Task: estimate the DFT (r2SCAN) result for indium antimonide (InSb) (space group Cmcm).
Answer: formation energy -0.07 eV/atom
In the lab, InSb (F-43m) shows a formation enthalpy of -30.5 kJ/mol.